Calculated properties

Q: What does PET-OMAD-S (machine-learned potential) give for Pt₂CdGa (space group P4/mmm)?
A: The wavenumber of the lowest-lying optical phonon at the Brillouin zone centre (negative if imaginary) is 60.88 1/cm, the coefficient of linear expansion at 300 K averaged over the three principal axes is 13.24 10⁻⁶/K, the macroscopic Grüneisen parameter at 300 K is 2.502, the molar heat capacity at constant pressure and 300 K is 99.52 J/(mol K) and the S_298.15 is 165.92 J/(mol K).

Task: estimate the DFT-PBEsol result for K3Cu3As2 (space group R-3m).
Answer: wavenumber of the lowest-lying optical phonon at the Brillouin zone centre (negative if imaginary) 67.56 1/cm, coefficient of linear expansion at 300 K averaged over the three principal axes 30.80 10⁻⁶/K, CTE perpendicular to c at 300 K 41.94 10⁻⁶/K, c-axis coefficient of thermal expansion (CTE) at 300 K 8.530 10⁻⁶/K, macroscopic Grüneisen parameter at 300 K 1.508 and molar heat capacity at constant pressure and 300 K 200.16 J/(mol K)

Task: estimate the PET-OMAD-S (machine-learned potential) result for ordered Ge₀.₇₅Si₀.₂₅O₂ (space group C2/m).
Answer: wavenumber of the lowest-lying optical phonon at the Brillouin zone centre (negative if imaginary) 150.9 1/cm, coefficient of linear expansion at 300 K averaged over the three principal axes 5.285 10⁻⁶/K, macroscopic Grüneisen parameter at 300 K 1.188, molar heat capacity at constant pressure and 300 K 50.22 J/(mol K) and S_298.15 37.95 J/(mol K)

Task: estimate the DFT-r2SCAN result for Hf₃C₂N (space group I4/mmm).
Answer: wavenumber of the lowest-lying optical phonon at the Brillouin zone centre (negative if imaginary) 136.2 1/cm, coefficient of linear expansion at 300 K averaged over the three principal axes 5.546 10⁻⁶/K, macroscopic Grüneisen parameter at 300 K 1.691, molar heat capacity at constant pressure and 300 K 115.98 J/(mol K) and S_298.15 124.20 J/(mol K)

Task: estimate the PET-OMAD-S (machine-learned potential) result for Ru2CuAg (space group Pmmm).
Answer: wavenumber of the lowest-lying optical phonon at the Brillouin zone centre (negative if imaginary) 78.56 1/cm, coefficient of linear expansion at 300 K averaged over the three principal axes 10.40 10⁻⁶/K, macroscopic Grüneisen parameter at 300 K 2.149, molar heat capacity at constant pressure and 300 K 96.84 J/(mol K) and S_298.15 139.04 J/(mol K)

Task: estimate the DFT-r2SCAN result for Mg₂Sc₆N (space group Fm3̄m).
Answer: wavenumber of the lowest-lying optical phonon at the Brillouin zone centre (negative if imaginary) 66.87 1/cm, coefficient of linear expansion at 300 K averaged over the three principal axes 9.489 10⁻⁶/K, macroscopic Grüneisen parameter at 300 K 1.026, molar heat capacity at constant pressure and 300 K 211.23 J/(mol K) and S_298.15 250.56 J/(mol K)

Q: What does DFT-r2SCAN give for Lu₂SSe₂ (space group Immm)?
A: The wavenumber of the lowest-lying optical phonon at the Brillouin zone centre (negative if imaginary) is 78.58 1/cm, the coefficient of linear expansion at 300 K averaged over the three principal axes is 9.749 10⁻⁶/K, the macroscopic Grüneisen parameter at 300 K is 0.950, the molar heat capacity at constant pressure and 300 K is 120.00 J/(mol K) and the S_298.15 is 189.30 J/(mol K).

Q: What does DFT-PBEsol give for CuAl₂ (space group Immm)?
A: The wavenumber of the lowest-lying optical phonon at the Brillouin zone centre (negative if imaginary) is 146.6 1/cm, the coefficient of linear expansion at 300 K averaged over the three principal axes is 20.19 10⁻⁶/K, the macroscopic Grüneisen parameter at 300 K is 2.352, the molar heat capacity at constant pressure and 300 K is 72.51 J/(mol K) and the S_298.15 is 93.75 J/(mol K).
As measured, CuAl2 (I4/mcm) has a linear thermal expansion coefficient of 16.1 10⁻⁶/K and a heat capacity of 73.56 J/(mol K) (290 to 373 K, mean over 17-100 C).

Task: estimate the PET-OMAD-S (machine-learned potential) result for SnGeSi6 (space group P-42m).
Answer: wavenumber of the lowest-lying optical phonon at the Brillouin zone centre (negative if imaginary) 72.36 1/cm, coefficient of linear expansion at 300 K averaged over the three principal axes 2.799 10⁻⁶/K, macroscopic Grüneisen parameter at 300 K 0.402, molar heat capacity at constant pressure and 300 K 169.44 J/(mol K) and S_298.15 199.68 J/(mol K)

Q: What does PET-OMAD-S (machine-learned potential) give for SrSi2-type BaSi₂?
A: The wavenumber of the lowest-lying optical phonon at the Brillouin zone centre (negative if imaginary) is 57.79 1/cm, the coefficient of linear expansion at 300 K averaged over the three principal axes is 12.09 10⁻⁶/K, the macroscopic Grüneisen parameter at 300 K is 1.204, the molar heat capacity at constant pressure and 300 K is 69.63 J/(mol K) and the S_298.15 is 96.90 J/(mol K).
In experiments on BaSi2 (Pnma), the linear thermal expansion coefficient is 8.2 10⁻⁶/K (293 to 923 K).

Task: estimate the PET-OMAD-S (machine-learned potential) result for hcp Ir (space group P63/mmc).
Answer: wavenumber of the lowest-lying optical phonon at the Brillouin zone centre (negative if imaginary) 126.9 1/cm, coefficient of linear expansion at 300 K averaged over the three principal axes 8.138 10⁻⁶/K, CTE perpendicular to c at 300 K 8.596 10⁻⁶/K, c-axis coefficient of thermal expansion (CTE) at 300 K 7.222 10⁻⁶/K, macroscopic Grüneisen parameter at 300 K 3.113 and molar heat capacity at constant pressure and 300 K 24.49 J/(mol K)
Experimentally, Ir (Fm-3m) has a linear thermal expansion coefficient of 6.5 10⁻⁶/K (273 to 373 K) and a Grüneisen parameter of 2.39. Experimentally, Ir (fcc, Fm-3m) has a linear thermal expansion coefficient of 6.5 10⁻⁶/K (293 to 373 K) and a heat capacity of 25 J/(mol K) (298 K).

Q: What does PET-OMAD-S (machine-learned potential) give for VWN₂ (space group Pmm2)?
A: The wavenumber of the lowest-lying optical phonon at the Brillouin zone centre (negative if imaginary) is 201.2 1/cm, the coefficient of linear expansion at 300 K averaged over the three principal axes is 5.678 10⁻⁶/K, the macroscopic Grüneisen parameter at 300 K is 1.728, the molar heat capacity at constant pressure and 300 K is 74.72 J/(mol K) and the S_298.15 is 64.12 J/(mol K).

Q: What does DFT-r2SCAN give for Ag₂Al (space group Fm3̄m)?
A: The wavenumber of the lowest-lying optical phonon at the Brillouin zone centre (negative if imaginary) is 111.9 1/cm, the coefficient of linear expansion at 300 K averaged over the three principal axes is 18.76 10⁻⁶/K, the macroscopic Grüneisen parameter at 300 K is 2.187, the molar heat capacity at constant pressure and 300 K is 74.70 J/(mol K) and the S_298.15 is 122.43 J/(mol K).
In the lab, Ag2Al (P63/mmc) shows a heat capacity of 75.3 J/(mol K) (298 K). In the lab, Ag2Al (P63/mmc) shows a linear thermal expansion coefficient of 23 10⁻⁶/K (293 K, polycrystalline average derived from measured a- and c-axis expansion, X-ray diffraction).

Q: What does PET-OMAD-S (machine-learned potential) give for MgCuSi (space group P4/nmm)?
A: The wavenumber of the lowest-lying optical phonon at the Brillouin zone centre (negative if imaginary) is 131.5 1/cm, the coefficient of linear expansion at 300 K averaged over the three principal axes is 15.85 10⁻⁶/K, the macroscopic Grüneisen parameter at 300 K is 1.558, the molar heat capacity at constant pressure and 300 K is 70.08 J/(mol K) and the S_298.15 is 86.43 J/(mol K).

Q: What does DFT-PBEsol give for MgScCu₂ (space group Fm3̄m)?
A: The wavenumber of the lowest-lying optical phonon at the Brillouin zone centre (negative if imaginary) is 104.2 1/cm, the coefficient of linear expansion at 300 K averaged over the three principal axes is 15.69 10⁻⁶/K, the macroscopic Grüneisen parameter at 300 K is 1.662, the molar heat capacity at constant pressure and 300 K is 97.76 J/(mol K) and the S_298.15 is 136.84 J/(mol K).

Q: What does PET-OMAD-S (machine-learned potential) give for Ti₂ZrN₃ (space group I4/mmm)?
A: The wavenumber of the lowest-lying optical phonon at the Brillouin zone centre (negative if imaginary) is 179.5 1/cm, the coefficient of linear expansion at 300 K averaged over the three principal axes is 6.524 10⁻⁶/K, the macroscopic Grüneisen parameter at 300 K is 1.580, the molar heat capacity at constant pressure and 300 K is 115.08 J/(mol K) and the S_298.15 is 104.46 J/(mol K).

Task: estimate the DFT-PBEsol result for K₃Cu₃P₂ (space group R3̄m).
Answer: wavenumber of the lowest-lying optical phonon at the Brillouin zone centre (negative if imaginary) 81.10 1/cm, coefficient of linear expansion at 300 K averaged over the three principal axes 28.41 10⁻⁶/K, CTE perpendicular to c at 300 K 38.56 10⁻⁶/K, c-axis coefficient of thermal expansion (CTE) at 300 K 8.112 10⁻⁶/K, macroscopic Grüneisen parameter at 300 K 1.481 and molar heat capacity at constant pressure and 300 K 194.80 J/(mol K)

Q: What does PET-OMAD-S (machine-learned potential) give for ZrPbTe (space group P4/nmm)?
A: The wavenumber of the lowest-lying optical phonon at the Brillouin zone centre (negative if imaginary) is 58.59 1/cm, the coefficient of linear expansion at 300 K averaged over the three principal axes is 11.98 10⁻⁶/K, the CTE perpendicular to c at 300 K is 12.49 10⁻⁶/K, the c-axis coefficient of thermal expansion (CTE) at 300 K is 10.96 10⁻⁶/K, the macroscopic Grüneisen parameter at 300 K is 1.872 and the molar heat capacity at constant pressure and 300 K is 74.28 J/(mol K).

Task: estimate the DFT-PBEsol result for LuWN3 (space group P21/m).
Answer: wavenumber of the lowest-lying optical phonon at the Brillouin zone centre (negative if imaginary) 81.77 1/cm, coefficient of linear expansion at 300 K averaged over the three principal axes 8.356 10⁻⁶/K, macroscopic Grüneisen parameter at 300 K 0.778, molar heat capacity at constant pressure and 300 K 92.35 J/(mol K) and S_298.15 105.30 J/(mol K)

Task: estimate the DFT-r2SCAN result for BaMg₂P₂ (space group I4/mmm).
Answer: wavenumber of the lowest-lying optical phonon at the Brillouin zone centre (negative if imaginary) 57.22 1/cm, coefficient of linear expansion at 300 K averaged over the three principal axes 16.41 10⁻⁶/K, CTE perpendicular to c at 300 K 14.78 10⁻⁶/K, c-axis coefficient of thermal expansion (CTE) at 300 K 19.67 10⁻⁶/K, macroscopic Grüneisen parameter at 300 K 1.532 and molar heat capacity at constant pressure and 300 K 115.20 J/(mol K)

Task: estimate the DFT-PBEsol result for Ca2Nb2O7 (space group C2/m).
Answer: wavenumber of the lowest-lying optical phonon at the Brillouin zone centre (negative if imaginary) 76.74 1/cm, relative permittivity εr (electronic contribution, averaged over directions) 3.613, macroscopic Grüneisen parameter at 300 K 0.368, molar heat capacity at constant pressure and 300 K 211.3 J/(mol K), S_298.15 227.3 J/(mol K) and mean long-wavelength refractive index 1.901
In experiments on Ca2Nb2O7 (P21), the standard entropy is 212.4 J/(mol K) (298.15 K, relaxation calorimetry) and the refractive index is 1.97 (single crystal, least principal value). In experiments on Ca2Nb2O7 (phase not stated), the heat capacity is 218.1 J/(mol K) (298.15 K).

Task: estimate the DFT-PBEsol result for BaO (space group P63/mmc).
Answer: wavenumber of the lowest-lying optical phonon at the Brillouin zone centre (negative if imaginary) 75.69 1/cm, coefficient of linear expansion at 300 K averaged over the three principal axes 9.629 10⁻⁶/K, CTE perpendicular to c at 300 K 5.395 10⁻⁶/K, c-axis coefficient of thermal expansion (CTE) at 300 K 18.10 10⁻⁶/K, macroscopic Grüneisen parameter at 300 K 1.136 and molar heat capacity at constant pressure and 300 K 46.80 J/(mol K)
Experiment gives BaO (Fm-3m) a linear thermal expansion coefficient of 17.8 10⁻⁶/K (mean), a Grüneisen parameter of 1.56 and a heat capacity of 47.3 J/(mol K) (298.15 K). Experiment gives BaO (NaCl type, Fm-3m) a linear thermal expansion coefficient of 12.8 10⁻⁶/K (mean coefficient on heating, labelled alpha-1000). Experiment gives BaO (cubic, Fm-3m) a linear thermal expansion coefficient of 17.8 10⁻⁶/K.

Q: What does PET-OMAD-S (machine-learned potential) give for wurtzite MgS (space group P6₃mc) (starting prototype: wurtzite)?
A: The wavenumber of the lowest-lying optical phonon at the Brillouin zone centre (negative if imaginary) is 79.17 1/cm, the coefficient of linear expansion at 300 K averaged over the three principal axes is 7.718 10⁻⁶/K, the macroscopic Grüneisen parameter at 300 K is 0.782, the molar heat capacity at constant pressure and 300 K is 44.32 J/(mol K) and the S_298.15 is 53.60 J/(mol K).
Experimentally, MgS (Fm-3m) has a heat capacity of 45.6 J/(mol K) (298.15 K, evaluated compilation) and a standard entropy of 50.33 J/(mol K) (298.15 K). Experimentally, MgS (cubic, Fm-3m) has a linear thermal expansion coefficient of 14.6 10⁻⁶/K.

Task: estimate the PET-OMAD-S (machine-learned potential) result for Ga₂AlPAs₂ (space group Imm2).
Answer: wavenumber of the lowest-lying optical phonon at the Brillouin zone centre (negative if imaginary) 67.59 1/cm, coefficient of linear expansion at 300 K averaged over the three principal axes 4.420 10⁻⁶/K, macroscopic Grüneisen parameter at 300 K 0.544, molar heat capacity at constant pressure and 300 K 135.30 J/(mol K) and S_298.15 181.02 J/(mol K)